Simulation summary

- AgCu2TaSe4 (P-42m), (101) facet, half a plane of AgCuSe2 termination above Se, from the bulk band edges: HSE surface electron affinity 3.38 eV
- Cs3ScF6 (P4/mnc): r²SCAN field gradient Vzz (Sc) 0.48 ×10²¹ V/m², field gradient's asymmetry (Sc) 0.00, quadrupole coupling size (Sc) 2.57 MHz, highest NQR line (Sc) 0.551 MHz
- Pr3Ga3Ge2O10S3 (P-62c): HSEsol (remark: 4f levels left out) theoretical band gap 4.58 eV
- rock-salt InN (Fm-3m), P = 1 GPa: vdW-DF3-opt2 theoretical band gap 0.00 eV; vs observed: InN (P63mc) at ambient pressure: band gap 0.7 eV (photoluminescence)
- Ca2FePtO6 (C2/m): HSE sizes of the largest moments within atomic spheres (Fe) 3.96 μB, sizes of the largest moments within atomic spheres (Pt) 0.34 μB, sizes of the largest moments within atomic spheres (O) 0.23 μB
- cubic KTaO3, uniaxial strain ε = +2.4% along [001]: MGGAC theoretical band gap 2.67 eV; vs observed: unstrained KTaO3 (Pm-3m): band gap 3.5 eV (powder, diffuse reflectance)
- Mn5Ga2Al (I4/mmm): r²SCAN shear modulus 62 GPa
- Ca3USc2As6 (C2/m): r2SCAN shifted to the HSE06 gap + spin-orbit coupling refractive index at long wavelengths 3.51, electronic permittivity 12.3, refractive index at 589 nm 4.23, birefringence at long wavelengths 0.344, birefringence at 589 nm 0.415, onset of direct absorption at 1 per μm 1.35 eV
- AlB2 (P6/mmm), Hf substituting for Al, 1 in 18: r²SCAN lattice constant a 2.993 Å, lattice constant c 3.318 Å, mean distance from the doped site to its 12 nearest neighbours 2.458 Å, change in volume per atom 1.508 %
- Ba2Zn6Sn3 (P-62m): r²SCAN width of hyperbolic range 0.07 eV, mean interband ε2 from 800 to 2500 nm 19
- La4RuSn2 (C2/m): r²SCAN field gradient Vzz (Ru) 12.6 ×10²¹ V/m², field gradient's asymmetry (Ru) 0.84, quadrupole coupling size (Ru) 140 MHz, highest NQR line (Ru) 38.0 MHz, field gradient Vzz (Sn) 20.6 ×10²¹ V/m², field gradient's asymmetry (Sn) 0.06
- C10H8Br2F2N2Pt (P-1), at 0.5 GPa: HSE theoretical band gap 3.38 eV
- Fe4Ti2O9 (Cc): derived from the RPA on the spins' coupling (on r2SCAN+U's orbitals) lead of the best antiparallel order over parallel spins by the RPA 73 meV per magnetic atom
- Sc5ZrAl2 (Pbam): r²SCAN formation energy -0.26 eV per atom
- C6H8B2O4 (P-1): r2SCAN+rVV10 shifted to the HSE06 gap onset of direct absorption at 1 per μm 4.19 eV, theoretical onset above band gap 0.19 eV, onset of direct absorption at 10 per μm 4.39 eV, direct absorption at 589 nm 0.00 per μm, efficiency of an ideal solar cell 0.5 μm thick by direct absorption 0.0 %
- Mn5AgGe4 (P21/m): r²SCAN volume 16.4 Å³ per atom
- Y3IrGe3 (C2/m): r²SCAN states at the Fermi level 0.52 per eV per atom
- Tl2AgPbBr5 (Cmc21): r2SCAN+rVV10 volume 31.7 Å³ per atom
- Ba3AlS5 (I4/mcm): r2SCAN+rVV10 volume 26.8 Å³ per atom
- Hf3NiCu2Zn3 (P-62m): r²SCAN permittivity at 633 nm (ε1) 3.0, permittivity at 633 nm (ε2) 25
- Ba2VN3 (Cmce): r²SCAN percent change of axes for 1 percent of volume (a) 0.30, percent change of axes for 1 percent of volume (b) 0.42, percent change of axes for 1 percent of volume (c) 0.28
- c-BN, (Be(B)–C(N)) defect complex: PBE0 transition level above valence band (0/-1) 1.81 eV, transition level above valence band (-1/-2) 3.65 eV
- ilmenite-type LiNbO3 (R-3), +3% shear, axes [1-100] and [11-20]: HISS lowest optical phonon at the zone centre (negative if imaginary) 157.6 cm⁻¹
- SnSi2 (I41/amd), -0.75% (001) biaxial strain: r²SCAN lowest optical phonon at the zone centre (negative if imaginary) 72.40 cm⁻¹, mean lattice thermal conductivity at 300 K 47.17 W/(m K), lattice thermal conductivity across the c axis at 300 K 53.85 W/(m K), lattice thermal conductivity along the c axis at 300 K 33.82 W/(m K), mean lattice thermal conductivity at 300 K with a single isotope of each element 54.75 W/(m K)